DFT results

## L12 Pt3Ge (space group Pm-3m)
MS-B86bl results
formation energy: -0.27 eV/atom

## InPdIrHf (space group F-43m)
HSE results
formation energy: -0.82 eV/atom

## InBiTeO6 (space group P-31c)
r²SCAN results
formation energy: -1.40 eV/atom

## CsBeF3 (space group Pnma)
r²SCAN results
formation energy: -3.38 eV/atom

## Ni8Ir2Zn (space group C2/m)
r²SCAN results
formation energy: -0.03 eV/atom

## Nb2CoPt (space group P4/mmm)
r²SCAN results
formation energy: -0.36 eV/atom

## Ni4Sc3Ge4 (space group Immm)
r²SCAN results
formation energy: -0.76 eV/atom

## Pt7Ir (space group Fm-3m)
r²SCAN results
formation energy: 0.04 eV/atom

## Tl4Hg3CdCl4 (space group I-42m)
r²SCAN+SOC results
remark: doubtful: it includes the strain energy of another functional's geometry
formation energy: -0.67 eV/atom

## chalcopyrite magnesium silicon arsenide
r²SCAN+rVV10 results
formation energy: -0.41 eV/atom

## TiHf2S6 (space group C2/m)
vdW-DF3-opt2 results
remark: doubtful: it includes the strain energy of another functional's geometry
formation energy: -1.65 eV/atom

## WOCl3 (tungsten oxytrichloride) (space group Cmcm)
HSE results
remark: doubtful: it includes the strain energy of another functional's geometry
formation energy: -1.06 eV/atom
measured: WOCl3 (phase not stated): formation enthalpy -694.1 kJ/mol (single crystal)

## AlRu5Ti4 (space group P4/mmm)
r²SCAN results
formation energy: -0.85 eV/atom

## Sr2BeZrS5 (space group Cmc21)
r²SCAN results
formation energy: -1.94 eV/atom

## CuF2 (copper(II) fluoride) (space group C2/m)
r²SCAN results
formation energy: -1.77 eV/atom
measured: CuF2 (P21/c): formation enthalpy -128.8 kcal/mol, or -1.862 eV/atom (single crystal, 298.15 K, fluorine combustion calorimetry)

## PtGd (space group Pnma)
BLYP results
formation energy: -1.42 eV/atom
measured: formation enthalpy -218.6 kJ/mol (powder, direct synthesis calorimetry)

## InAu3Mg4 (space group R-3m)
mBEEF results
formation energy: -0.60 eV/atom

## SrGa2O4 (space group P63)
r²SCAN results
formation energy: -2.44 eV/atom

## K2GeF6 (space group Fm-3m)
r²SCAN results
formation energy: -2.99 eV/atom
measured: K2GeF6 (P-3m1): formation enthalpy -2603 kJ/mol (at 298 K, by solution calorimetry)

## AgSrCl6 (space group R-3m)
HSE results
remark: doubtful: it includes the strain energy of another functional's geometry
formation energy: -0.89 eV/atom

## beta-Mn-type Re2Mo3C
r²SCAN results
formation energy: 0.00 eV/atom

## ScAu2AgGa2 (space group P-3m1)
TM results
remark: doubtful: it includes the strain energy of another functional's geometry
formation energy: -0.44 eV/atom

## Mn2O3 (space group Pbca)
vdW-DF-cx results
formation energy: -1.73 eV/atom
measured: formation enthalpy -958 kJ/mol, or -1.99 eV/atom (orthorhombic)

## Sc2CsCl7 (space group P21/m)
r²SCAN+rVV10 results
formation energy: -2.51 eV/atom

## TaScBa2O6 (space group P4/mmm)
MACE-MPA-0 (machine-learned potential) results
formation energy: -3.30 eV/atom

## Sn2TiO6 (space group P42/mnm)
HSE results
formation energy: -2.15 eV/atom

## DyPdTl (space group P-62m)
r²SCAN results
formation energy: -0.74 eV/atom

## NpPb2RbBr8 (space group P2/m)
r²SCAN+rVV10 results
formation energy: -1.45 eV/atom

## Ga2Al2SiO8 (space group C2/m)
GGA-PBEsol results
formation energy: -2.56 eV/atom

## Pt6Pd5Hf (space group P2/m)
r²SCAN results
formation energy: -0.40 eV/atom

## NiCdLa4O4 (space group Cmmm)
r²SCAN results
formation energy: -2.41 eV/atom

## Ga21Ni10Tb4 (space group C2/m)
r²SCAN results
formation energy: -0.54 eV/atom